{"formula": "Sr₂Ba₂As₂O", "sg": "#139", "case": "p-type carriers", "xc": "HSE06+SOC", "thermopower at room temperature for a doping level of 1e+18 cm⁻³ [uV/K]": 380, "thermopower at room temperature for a doping level of 1e+19 cm⁻³ [uV/K]": 194, "thermopower at room temperature for a doping level of 1e+20 cm⁻³ [uV/K]": 68}
{"formula": "C15 Pt₂Gd", "xc": "optB88-vdW", "formation energy per atom [eV/atom]": -1.1, "expt.": "formation enthalpy = -299.9 kJ/mol (powder, direct synthesis calorimetry)"}
{"formula": "RbK2CmV2O8", "sg": "P-3m1", "xc": "r2SCAN", "modulus of the potassium nuclear quadrupole coupling e²Qq/h [MHz]": 1.24, "highest ν_NQR(K) [MHz]": 0.619, "electric field gradient (EFG) Vzz at vanadium nuclei [×10²¹ V/m²]": -2.72, "vanadium electric field gradient (EFG) asymmetry parameter": 0.00, "modulus of the vanadium nuclear quadrupole coupling e²Qq/h [MHz]": 3.42, "highest ν_NQR(V) [MHz]": 0.732}
{"formula": "hexagonal Zr(0001)/cubic Ge(100)", "xc": "r2SCAN+rVV10", "shortest nearest-neighbor distance across the interface [Å]": 2.67, "interface dipole Δ [eV]": 0.0122}
{"formula": "E-Al₁₈Cr₂Mg₃(100) slab", "case": "MgAl₄ termination above 2 Al and, on the other side, 2 Al termination above 4 Al", "xc": "r2SCAN", "average surface energy [J m⁻²]": 1.19, "average tensile surface stress (τ11 + τ22)/2 [N/m]": 1.3}
{"formula": "Ruddlesden-Popper Ti₃Ca₄O₁₀", "case": "at T = 300 K", "xc": "r2SCAN", "third- to second-order force ratio F3/F2 in percent at classical thermal displacements": 14, "percentage share of four-phonon interactions in the scattering of heat-conducting phonons": 15, "off-diagonal contribution to lattice thermal conductivity in percent": 53}
{"formula": "rutile GeO₂", "sg": "#136", "case": "antimony dopant on a germanium site neighboring a vacant germanium site (SbGe–VGe)", "xc": "HSE06", "remark": "the host may rearrange around Sb_Ge–v_Ge(0)", "net magnetic moment of the defect with charge 0 [μ_B]": 1}
{"formula": "Li2Ta3N5", "sg": "C2/m", "xc": "r2SCAN", "distance between the nearest tantalum and nitrogen atoms [Å]": 2.06, "distance between the nearest lithium and nitrogen atoms [Å]": 2.09}
{"formula": "Sc₄O", "sg": "#221", "xc": "r2SCAN", "ε″ (interband, 0.5 eV)": 26, "ε″ (interband, 0.75 eV)": 32, "ε″ (interband, 1 eV)": 24, "ε″ (interband, 1.25 eV)": 21, "ε″ (interband, 1.5 eV)": 19, "ε″ (interband, 2 eV)": 15}
{"formula": "CrFeO₃(101̄1) slab", "sg": "#148", "case": "O termination above Fe, from the bulk band edges", "xc": "r2SCAN+U", "surface electron affinity (EA) [eV]": 4.4}
{"formula": "tetragonal rutile SnO₂", "case": "vacant tin site neighboring interstitial hydrogen (Va_Sn–Hᵢ)", "xc": "PBE0", "remark": "the host may rearrange around v_Sn–H_i(0); v_Sn–H_i can rearrange into a lower defect; the host may rearrange around v_Sn(-1); v_Sn can rearrange into a lower defect", "association energy ((Va_Sn–Hᵢ) (q = 0) formed from Va_Sn (q = -1) + Hᵢ (q = +1), isolated defects minus complex) [eV]": 2.32}
{"formula": "YSe₂", "sg": "#2", "xc": "PBEsol", "Voigt–Reuss–Hill shear modulus [GPa]": 23.36, "isotropic Young's modulus in the Voigt–Reuss–Hill (VRH) scheme [GPa]": 62.39, "νH": 0.336, "longitudinal sound speed in the polycrystalline material [km s⁻¹]": 4.205, "transverse sound velocity vt of the polycrystalline aggregate [km s⁻¹]": 2.092, "Debye temperature from elastic wave velocities [K]": 237.2}